First-principles data

## rock-salt LaS, biaxially strained by -1.6% in the (001) plane
PBEsol results
lowest optical phonon at the zone centre (negative if imaginary): 263.4 cm⁻¹
resistivity from phonons at 300 K (in the basal plane): 12.63 μΩ cm
resistivity from phonons at 300 K (along c): 14.52 μΩ cm
electron-phonon coupling constant λ: 0.360
electrons' mean free path at 300 K: 8.664 nm
experiment: unstrained LaS (Fm-3m): resistivity 25 μΩ cm (295 K)

## Li2CuO2 (space group Immm)
PBEsol results
lowest optical phonon at the zone centre (negative if imaginary): 236.6 cm⁻¹

## Cs2I6Pt (space group Fm-3m, no. 225)
PBEsol results
lowest optical phonon at the zone centre (negative if imaginary): 23.70 cm⁻¹

## Al4P3As (space group Amm2), -1.2% biaxial strain in the (001) plane
GFN1-xTB (tight binding) results
lowest optical phonon at the zone centre (negative if imaginary): 65.79 cm⁻¹